First-principles data

[PET-MAD-S 1.6+D3(BJ) (machine-learned potential)] B1 KF: volume = 18.5 Å³ per atom [experiment: volume = 19.11 Å³/atom (diffraction)]